Compound & Symmetry & System & Method & Remark & Result & measured \\
\hline
Cd4Zn4Se7Te & Pm & - & HSE12 & - & computed largest gap near E$_{F}$ 1.895 eV; computed energy of the lowest unoccupied state relative to the highest occupied state 1.895 eV & - \\
F-43m GaP(111)B on F-43m AlAs(111)A, fit 3 & - & - & r2SCAN+rVV10 & - & work of separation W$_{sep}$ 2.49 J/m2; shortest interfacial contact distance 2.36 Å; interfacial dipole 0.41 eV & - \\
Fr2Zn2Se3 & C2/m & - & r2SCAN+SOC & - & electronic band gap at the r2SCAN+SOC level 1.60 eV & - \\
lithium indium rhodium oxide LiInRh$_{4}$O$_{8}$ & F-43m, No. 216 & at 300 K & DFT (r2SCAN) & - & median free path of the heat carriers 130 nm; median speed of heat-carrying phonons 3.0 km/s; thermal-conductivity-weighted median phonon lifetime 36 ps & - \\
Sc$_{3}$NbPd$_{12}$ intermetallic & P4/mmm, No. 123 & - & DFT (r2SCAN) & - & ħω_p 3.32 eV; √⟨v_F²⟩ 5.11 ×10⁵ m/s; electrical resistivity times electron MFP 25.0 ×10⁻¹⁶ Ω m²; smallest principal plasma frequency 2.79 eV; ħω_p (max) 3.56 eV; resistivity scaling figure of merit ρλ for the best axis 21.5 ×10⁻¹⁶ Ω m² & - \\
Ba$_{2}$SiN$_{2}$ & Cmce, No. 64 & - & DFT (r2SCAN) & - & Im ε$_{inter}$ at ħω = 0.5 eV 11; Im ε$_{inter}$ at ħω = 0.75 eV 4.9; Im ε$_{inter}$ at ħω = 1 eV 3.7; Im ε$_{inter}$ at ħω = 1.25 eV 3.8; Im ε$_{inter}$ at ħω = 1.5 eV 3.7; Im ε$_{inter}$ at ħω = 2 eV 2.8 & - \\
Ca$_{2}$Pd$_{3}$Bi$_{4}$ intermetallic & I4/mmm, No. 139 & - & r2SCAN+rVV10 & - & Ca 3d PDOS at E$_{F}$ (states/eV/Ca atom) 0.29; Pd 4d PDOS at E$_{F}$ (states/eV/Pd atom) 0.26; Bi 6s PDOS at E$_{F}$ (states/eV/Bi atom) 0.032; Bi 6p PDOS at E$_{F}$ (states/eV/Bi atom) 0.49 & - \\
Sc$_{2}$Zn$_{3}$Al intermetallic & Fmmm, No. 69 & - & DFT (r2SCAN) & - & average volume per atom 17.4 Å³/atom & - \\
Co$_{2}$NiGa$_{3}$ intermetallic & P-3m1, No. 164 & - & DFT (r2SCAN) & - & total magnetic moment per atom 0.00 μB/atom & - \\
Mg6GeO8 & Fm-3m & - & DFT (r2SCAN) & - & computed electronic band gap 5.15 eV & - \\
Cu(111) on Ta-ended TaN(10−11) (tungsten carbide structure) & - & - & r2SCAN+rVV10 & - & ideal work of separation 3.65 J/m2; W$_{adh}$ (upper limit 2 × metal surface energy) 3.65 J/m2; contact angle θ 14 degrees; interfacial distance 2.28 Å & - \\
chromium boride Cr$_{5}$B$_{3}$ & I4/mcm, No. 140 & - & isotropic Eliashberg theory in r2SCAN & - & T$_{c}$ (iso. Eliashberg, r2SCAN) 4.3 K & - \\
sodium dizirconium tris(phosphate) & R-3c, No. 167 & negative charge carriers (e⁻) & r2SCAN+SOC & The electrons are so heavy that they may hop rather than move in bands, which the calculation assumes & maximum PF/τ at 300 K 4.2 ×10¹⁰ W/(m K² s); maximum PF/τ at 600 K 4.6 ×10¹⁰ W/(m K² s); maximum PF/τ at 900 K 5.5 ×10¹⁰ W/(m K² s) & - \\
iron ruthenium iridium germanide FeRuIrGe & F-43m, No. 216 & - & DFT (r2SCAN) & - & Fe 3d PDOS at E$_{F}$ (states/eV/Fe atom) 1.15; Ru 4d PDOS at E$_{F}$ (states/eV/Ru atom) 0.37; Ir 5d PDOS at E$_{F}$ (states/eV/Ir atom) 0.35; Ge 4s PDOS at E$_{F}$ (states/eV/Ge atom) 0.034; Ge 4p PDOS at E$_{F}$ (states/eV/Ge atom) 0.11 & - \\
Y$_{3}$Co$_{2}$Zn intermetallic & P4/mmm, No. 123 & - & hybrid DFT (HSE06) & - & E$_{f}$ -0.39 eV atom⁻¹ & - \\
ZnCuAgY$_{3}$Li$_{3}$ & P-6, No. 174 & - & mBEEF & - & computed electronic band gap 0.00 eV & - \\
calcium zinc germanide CaZnGe & P6$_{3}$mc, No. 186 & at 0.5 GPa & SG4 & - & computed electronic band gap 0.00 eV & - \\
Sr2MnTiO5 & Ima2 & - & r2SCAN+U & - & electron effective mass m* 0.79 m0 & - \\
Ba$_{4}$B$_{2}$ON$_{4}$ & Cmce, No. 64 & negative charge carriers (e⁻) & r2SCAN+SOC & - & S at carrier concentration 1e+18 cm⁻³ and T = 300 K -637 μV K⁻¹; S at carrier concentration 1e+19 cm⁻³ and T = 300 K -439 μV K⁻¹; S at carrier concentration 1e+20 cm⁻³ and T = 300 K -244 μV K⁻¹; S at carrier concentration 1e+21 cm⁻³ and T = 300 K -59 μV K⁻¹ & - \\
titanium indium nitride Ti$_{3}$InN & Cmmm, No. 65 & - & DFT (r2SCAN) & - & C$_{11}$ 255 GPa; C$_{12}$ 96.9 GPa; C$_{13}$ 88.2 GPa; C$_{22}$ 190 GPa; C$_{23}$ 84.5 GPa; C$_{33}$ 265 GPa & - \\
strontium hafnium lead oxide Sr$_{3}$Hf$_{2}$PbO$_{9}$ & P-3m1, No. 164 & - & SevenNet-l3i5 (machine-learned potential) & - & wavenumber of the lowest-lying optical phonon at the Brillouin zone centre (negative if imaginary) -132.8 1/cm & - \\
NiPt$_{2}$Ag intermetallic & R-3m, No. 166 & (10-14) surface plane, outermost layer NiPt$_{2}$Ag, subsurface NiPt$_{2}$Ag & DFT (r2SCAN) & - & outward relaxation of surface Pt atoms relative to the slab center -0.08 Å; outward relaxation of surface Ni atoms relative to the slab center -0.08 Å; outward relaxation of surface Ag atoms relative to the slab center 0.24 Å & - \\
Ba3GeO & Pm-3m & - & SevenNet-l3i5 (machine-learned potential) & - & average volume per atom 32.7 Å³/atom & - \\
scandium zinc nitride Sc$_{2}$ZnN & Cmcm, No. 63 & - & DFT (r2SCAN) & - & reflectance at 450 nm 43 %; reflectance at 550 nm 43 %; reflectance at 633 nm 50 %; reflectance at 650 nm 51 % & - \\
scandium rhodium zinc silicide Sc$_{2}$Rh$_{5}$ZnSi$_{2}$ & P4/mbm, No. 127 & - & DFT (r2SCAN) & - & resistivity × MFP, worst axis 109 ×10⁻¹⁶ Ω m² & - \\
platinum ditelluride & Fd-3m, No. 227 & - & PET-OMAD-S+D3(BJ) (machine-learned potential) & - & lattice thermal conductivity (κ$_{xx}$ + κ$_{yy}$ + κ$_{zz}$)/3 at 300 K 2.194 W/m-K; directionally averaged lattice thermal conductivity at 300 K without isotope scattering 2.206 W/m-K & - \\
lanthanum niobium nitride La$_{3}$Nb$_{2}$N$_{6}$ & I4/mmm, No. 139 & - & optB86b-vdW & - & average volume per atom 15.1 Å³/atom & volume = 15.17 Å³/atom (155 K, diffraction) \\
lutetium bismuth oxide Lu$_{2}$BiO$_{2}$ & I4/mmm, No. 139 & - & SOGGA & - & E$_{f}$ -2.65 eV atom⁻¹ & - \\
zinc carbodiimide & I-42d, No. 122 & vacant N site (Va$_{\mathrm{N}}$) & r2SCAN with HSE06 band edges & - & 0–0 transition energy for hole capture starting from charge state 0 3.15 eV; reorganisation energy λ for hole capture by a centre of charge 0 1.06 eV; average phonon energy for hole capture in charge state 0 112 meV; classical barrier for nonradiative hole capture in charge state 0 1.04 eV; PL peak position for radiative hole capture by the 0 charge state 2.09 eV; emission linewidth at 300 K for hole capture by the 0 charge state 0.82 eV & - \\
TaVCSe$_{2}$ & P3m1, No. 156 & two-dimensional (2D) nanosheet, 1 layer & r2SCAN+D3(BJ) & - & cleavage energy E$_{cl}$ 0.54 J/m2 & - \\
TlGdC$_{2}$O$_{6}$ & C2/c, No. 15 & - & DFT (r2SCAN) & - & electric field gradient V$_{zz}$ at C 2.85 ×10²¹ V/m²; C quadrupolar asymmetry parameter η$_{Q}$ 0.21 & - \\
HgS & I-4m2 & - & PET-OMat-S (machine-learned potential) & - & compression modulus 47 GPa & HgS (phase not stated): bulk modulus = 68.6 GPa \\